Simulation summary

Bi1 Ga1 O3 (space group Cm, monoclinic) by HSE06 → average volume per atom 13.2 Å³/atom
CaAu3Ge (space group P4/nmm) by r2SCAN → average volume per atom 21.0 Å³/atom
Be2 F5 Rb1 (space group C2, monoclinic) by HISS → average volume per atom 14.8 Å³/atom; vs measured: Be2 F5 Rb1 (P1): volume 14.31 Å³/atom (diffraction)
LaHg3Si (space group Fmm2) by HSE06 → average volume per atom 23.5 Å³/atom
Cu1 La2 Si1 (space group Pmmm, orthorhombic) by MACE-MPA-0 (machine-learned potential) (remark: doubtful: it relaxed to a cell whose proportions differ from the given one's by over 8%) → average volume per atom 25.0 Å³/atom
Ge5 Se5 Sn1 Te1 (space group P2/m, monoclinic), at 1 gigapascals by r2SCAN → average volume per atom 23.4 Å³/atom
SrTe3 (space group P-421m) by r2SCAN → average volume per atom 33.7 Å³/atom
Ca2 Se3 Sr1 (space group P-3m1, trigonal) by r2SCAN+rVV10 → average volume per atom 27.3 Å³/atom
LuCu3S3 (space group R-3) by r2SCAN → average volume per atom 17.0 Å³/atom
Ba1 Bi2 Pd5 (space group Immm, orthorhombic) by r2SCAN → average volume per atom 22.0 Å³/atom
TmZr2Sn (space group Cmcm) by r2SCAN → average volume per atom 25.1 Å³/atom
cubic perovskite MgTlF₃ by PBEsol → average volume per atom 13.5 Å³/atom